Simulation summary

AgRuF5 in C2/c; r²SCAN; computed band gap: 0.77 eV
Co₃IrSb₁₂ in #148; HSE06; computed band gap: 0.53 eV
Pt₂Sn₅, thin film exposing the (101̄1) face, thickness ≈ 8 Å; HSE06; computed band gap: 0.00 eV
La₄Ru₂Zn₃ in #12; r²SCAN; computed band gap: 0.00 eV
La3Ni8Au in R3m; r²SCAN; computed band gap: 0.00 eV
BaSr₂In₃, thin film exposing the (101) face, ~8 Å thick ({310} of the parent cubic lattice), outermost In replaced by Al; HSE12s; computed band gap: 0.00 eV
SrBiTaO6 in P-31c; HSE06; computed band gap: 3.09 eV
C6H6N2O2Te in P-1, +2% biaxial strain in the (001) plane; HSE06+D3(BJ); computed band gap: 3.02 eV
double perovskite Ba₂CoReO₆; HSE06; computed band gap: 1.24 eV
AsSeI in #14, r2SCAN+rVV10 optimized structure; r2SCANh; computed band gap: 2.10 eV
Ni2AgPb in P4/mmm; HSE06; computed band gap: 0.00 eV
demicheleite-(Cl) (BiSCl), r2SCAN+rVV10 optimized structure; G0W0 from r2SCAN; computed band gap: 2.87 eV [experimental value: band gap 1.89 eV (experimental value quoted from Springer Materials)]
Cs2K4Zn2O5 in C2/m; HSE06; computed band gap: 3.14 eV
LaCdGeI in #166, at the lattice parameters of LaZnGeI; HSE06+D3(BJ); computed band gap: 0.82 eV
Ca₂Rh₃IrP₄ in #115; HSE06; computed band gap: 0.00 eV
TlMgSbBr₆ in #149, under 0.5 GPa pressure; DD-RSH-CAM; computed band gap: 4.02 eV
Th₂ScB₆C₃ in #191; r²SCAN; computed band gap: 0.00 eV
Pd₅BiTe in #123; r²SCAN; computed band gap: 0.00 eV
ZrAgZn in #187; r²SCAN; computed band gap: 0.00 eV
Ac₆TcO₁₂ in #148; HSE06; computed band gap: 1.55 eV
LiCrF₄ in #109; HSE06; computed band gap: 5.23 eV
CsTlPb₂Sb₂ in #164; HSE06; computed band gap: 0.00 eV
Zn₃MoO₆ in #146; HSE06; computed band gap: 3.22 eV
Bi₂RuFeO₆ in #12; HSE06; computed band gap: 0.00 eV